DFT results

As measured, NiSe2 (Pa-3) has a Sommerfeld coefficient of 8.49 mJ/(mol K²) (by heat capacity). trigonal nickel diselenide (NiSe<sub>2</sub>) in P-3m1, no. 164 was studied in PBEsol+DMFT, where its Sommerfeld constant equals 3.486 mJ/(mol K²).
Within PBEsol+DMFT, 1T-vanadium(IV) selenide (VSe2) is found to have a Sommerfeld constant of 11.970 mJ/(mol K²).
Within PBEsol+DMFT, tetragonal Ir<sub>3</sub>Rh in I4/mmm, no. 139 is found to have a Sommerfeld constant of 9.712 mJ/(mol K²).
the orthorhombic Fe<sub>2</sub>HfSi<sub>2</sub> (010) surface in Pbcm, no. 57 (slab thickness = 6.9 Å) was studied in PBEsol+DMFT, where its Sommerfeld constant equals 34.430 mJ/(mol K²).
Mn3Fe4Co in Pmm2 was studied in PBEsol+DMFT, where its Sommerfeld constant equals 33.368 mJ/(mol K²).
the tetragonal LaNiSiN (100) surface in P4/nmm, no. 129 (slab thickness = 7.6 Å) was studied in PBEsol+DMFT, where its Sommerfeld constant equals 6.084 mJ/(mol K²).
Within PBEsol+DMFT, the tetragonal Pt<sub>2</sub>Ni<sub>3</sub>Al<sub>5</sub> (110) surface in P4/mmm, no. 123 (slab thickness = 4.2 Å) is found to have a Sommerfeld constant of 19.24 mJ/(mol K²).
NiPd4In in Cmmm was studied in PBEsol+DMFT, where its Sommerfeld constant equals 31.584 mJ/(mol K²).
orthorhombic RhB<sub>2</sub> in Pmmn, no. 59 was studied in PBEsol+DMFT, where its Sommerfeld constant equals 3.720 mJ/(mol K²).
tetragonal SrRuIrAs<sub>2</sub> in I-4m2, no. 119 was studied in PBEsol+DMFT, where its Sommerfeld constant equals 4.890 mJ/(mol K²).
trigonal Mo<sub>3</sub>Si<sub>5</sub>C<sub>8</sub> in P3m1, no. 156 was studied in PBEsol+DMFT, where its Sommerfeld constant equals 8.94 mJ/(mol K²).
tetragonal AgNi<sub>2</sub>AlTe<sub>4</sub> in I-42m, no. 121 (in the unit cell of AgZn<sub>2</sub>AlTe<sub>4</sub>) was studied in PBEsol+DMFT, where its Sommerfeld constant equals 26.064 mJ/(mol K²).
Within PBEsol+DMFT, tetragonal Ti<sub>4</sub>IrZn<sub>3</sub> in P4/mmm, no. 123 (in the unit cell of Sc<sub>4</sub>IrZn<sub>3</sub>) is found to have a Sommerfeld constant of 21.176 mJ/(mol K²).
Within PBEsol+DMFT, Hf4MnCu in P4/mmm is found to have a Sommerfeld constant of 32.502 mJ/(mol K²).
tetragonal Ti<sub>2</sub>AlAg in P4/mmm, no. 123 was studied in PBEsol+DMFT, where its Sommerfeld constant equals 17.868 mJ/(mol K²).
W4CoAl3 in Cm was studied in PBEsol+DMFT, where its Sommerfeld constant equals 21.848 mJ/(mol K²).
In the lab, FeB4 (Pnnm) shows a Sommerfeld coefficient of 10.2 mJ/(mol K²) (from the specific heat). Within PBEsol+DMFT, hexagonal iron tetraboride (FeB<sub>4</sub>) in P6<sub>3</sub>/mmc, no. 194 is found to have a Sommerfeld constant of 9.135 mJ/(mol K²).
Within PBEsol+DMFT, tetragonal Mn<sub>2</sub>RuGaN in P4/mmm, no. 123 is found to have a Sommerfeld constant of 75.40 mJ/(mol K²).
Within PBEsol+DMFT, Ta3TiPt2Al6 in P3m1 is found to have a Sommerfeld constant of 13.92 mJ/(mol K²).
Ir8Pd in I4/mmm was studied in PBEsol+DMFT, where its Sommerfeld constant equals 22.437 mJ/(mol K²).
Rb2CuBr3Cl in Amm2 was studied in PBEsol+DMFT (remark: not the ground state), where its Sommerfeld constant equals 12.117 mJ/(mol K²).
ZrMoS3Te in P3m1 was studied in PBEsol+DMFT, where its Sommerfeld constant equals 15.576 mJ/(mol K²).
A freestanding sheet of monoclinic MoVSe<sub>4</sub> in Pm, no. 6 (1L) was studied in PBEsol+DMFT, where its Sommerfeld constant equals 11.748 mJ/(mol K²).
Within PBEsol+DMFT, tetragonal Ti<sub>2</sub>NiAl<sub>8</sub> in P4/mmm, no. 123 (in the unit cell of Zr<sub>2</sub>NiAl<sub>8</sub>) is found to have a Sommerfeld constant of 17.45 mJ/(mol K²).
tetragonal Pt<sub>2</sub>Rh<sub>3</sub>Al<sub>5</sub> in P4/mmm, no. 123 was studied in PBEsol+DMFT, where its Sommerfeld constant equals 11.60 mJ/(mol K²).
Sn2VMo2Te10 in P-3m1 was studied in PBEsol+DMFT, where its Sommerfeld constant equals 57.32 mJ/(mol K²).
rhombohedral V<sub>3</sub>Al<sub>2</sub>C<sub>2</sub>N<sub>3</sub> in R3m, no. 160 ((10-10)-plane biaxial strain: -3%) was studied in PBEsol+DMFT, where its Sommerfeld constant equals 12.99 mJ/(mol K²).
cubic TiIn<sub>7</sub> in Fm-3m, no. 225 was studied in PBEsol+DMFT, where its Sommerfeld constant equals 16.144 mJ/(mol K²).
Experiment gives NbS2 (phase not stated) a Sommerfeld coefficient of 10.71 mJ/(mol K²). monoclinic niobium(IV) sulfide (NbS<sub>2</sub>) in C2/m, no. 12 was studied in PBEsol+DMFT, where its Sommerfeld constant equals 5.409 mJ/(mol K²).
Within PBEsol+DMFT, triclinic Hf<sub>2</sub>Nb<sub>2</sub>Se<sub>3</sub>STe<sub>4</sub> in P1, no. 1 is found to have a Sommerfeld constant of 17.74 mJ/(mol K²).
Within PBEsol+DMFT, D019 MoRh<sub>3</sub> in P6<sub>3</sub>/mmc, no. 194 is found to have a Sommerfeld constant of 9.268 mJ/(mol K²).
Pt5Ni3 in R-3m was studied in PBEsol+DMFT, where its Sommerfeld constant equals 83.44 mJ/(mol K²).